We ran r²SCAN+rVV10 on a (101) slab of tetragonal Bi1 In2 Sb1 [#122] (outermost layer In, subsurface Bi) and found that its vacuum work function is 4.5 eV.
We ran EV93 on Sr3Sc2O6 [I4/mmm] (+4.5% shear strain between [100] and [001]) and found that its reciprocal of the direction-averaged inverse hole effective mass is 1.366 m_e.
When MgMnScS4 [C2/c] is calculated with r²SCAN, the conduction-band effective mass is 0.83 m_e.
When hole carriers in triclinic Ba3 O9 Sb2 Sr1 [#2] is calculated with HSE06+SOC (remark: The holes are so heavy that they may hop rather than move in bands, which the calculation assumes), the S (300 K, doping 1e+18 cm⁻³) is 714 μV/K, the S (300 K, doping 1e+19 cm⁻³) is 516 μV/K, the S (300 K, doping 1e+20 cm⁻³) is 320 μV/K and the S (300 K, doping 1e+21 cm⁻³) is 133 μV/K.
We ran GGA-PBEsol on rock-salt RbCl [#225] and found that its formation energy is -2.0 eV atom⁻¹. In the lab, it shows a formation enthalpy of -435.4 kJ/mol (298 K).
When cubic Nb1 Rh3 [#221] is calculated with r²SCANh, the elastic modulus C33 is 457 GPa, the elastic modulus C44 is 202 GPa and the elastic modulus C66 is 202 GPa.
When LaOCl on BiClTe is calculated with HSE06 with r²SCAN's spin-orbit shift, the calculated bandgap of the top layer is 5.90 eV.
When rhombohedral MgAl₂Se₄(0001)/cubic Si(111) is calculated with r²SCAN+rVV10, the minimum distance across the interface d_min is 3.61 Å.
We ran vdW-DF-cx on monoclinic As1 Ni1 Ta2 [#11] and found that its calculated energy band gap is 0.0 eV.
When orthorhombic Au3 Ga1 Y2 [#25] is calculated with r²SCAN, the CIELAB lightness L* is 77, the color coordinate a* is 1, the CIELAB b* is 10 and the colour coordinate C* (CIELAB) is 10.
We ran r²SCAN on orthorhombic La2 O4 Si1 Te1 [#57] and found that its EFG V_zz (Si) is 2.29 ×10²¹ V/m², its Si-site field-gradient asymmetry parameter is 0.11, its EFG V_zz (Te) is 5.05 ×10²¹ V/m² and its Te-site field-gradient asymmetry parameter is 0.09.
We ran r²SCAN on monoclinic Al2 Pd8 Zr1 [#12] and found that its interband part of Im ε(ω) at a photon energy of 3 eV is 15 and its interband part of Im ε(ω) at a photon energy of 5 eV is 6.5.
We ran GGA-PBEsol on rhombohedral Mg1 Te2 [#166] and found that its volume per atom is 32 Å³ per atom. In experiments on Mg1 Te2 (Pa-3), the volume is 28.89 Å³/atom (diffraction).
When ScRu3C [Pm-3m] is calculated with optB86b-vdW, the formation energy is -0.3 eV atom⁻¹.
We ran MVS on Sc3Ti3FeBiSb [P-62m] and found that its electronic DOS in a window of about ±0.4 eV centered on the Fermi energy is 0.592 states/eV per atom, its spin polarization near the Fermi level is 43.49 % and its maximum local spin moment is 2.462 Bohr magnetons.
We ran r²SCAN+rVV10 on P42/mnm IrO2(101) on I4/mmm Sr2ZnN2(110) and found that its minimum distance across the interface d_min is 2.13 Å and its interface dipole potential is 2.33 eV.